## monoclinic Sm3Ti3O8Se2 (P21/m)
DFT-HSE06 results
remark: 4f moments left out
max abs(m) in Ti atomic spheres: 0.64 μB

## monoclinic Fe5O3F7 (C2)
DFT-HSE06 results
max abs(m) in Fe atomic spheres: 4.01 μB
max abs(m) in O atomic spheres: 0.27 μB

## monoclinic CrSn3Br2Cl6 (C2/m)
DFT-HSE06 results
max abs(m) in Cr atomic spheres: 3.46 μB

## hexagonal K5V3Br12 (P-62m)
DFT-HSE06 results
max abs(m) in V atomic spheres: 2.37 μB

## monoclinic CoRhAs2 (P21/m)
DFT-HSE06 results
max abs(m) in Co atomic spheres: 1.32 μB

## trigonal Mn2IBr3 (P-3m1)
DFT-HSE06 results
max abs(m) in Mn atomic spheres: 4.58 μB

## Cs4FeO3 (P-1)
DFT-HSE06 results
max abs(m) in Fe atomic spheres: 3.26 μB
max abs(m) in O atomic spheres: 0.13 μB

## monoclinic CuSe2O5 (copper(II) diselenite) (P21/c)
DFT-HSE06 results
max abs(m) in Cu atomic spheres: 0.77 μB
experiment: CuSe2O5 (C2/c): ordered moment 0.52 μB (for Cu, at 6 K, by neutron diffraction, on a single crystal)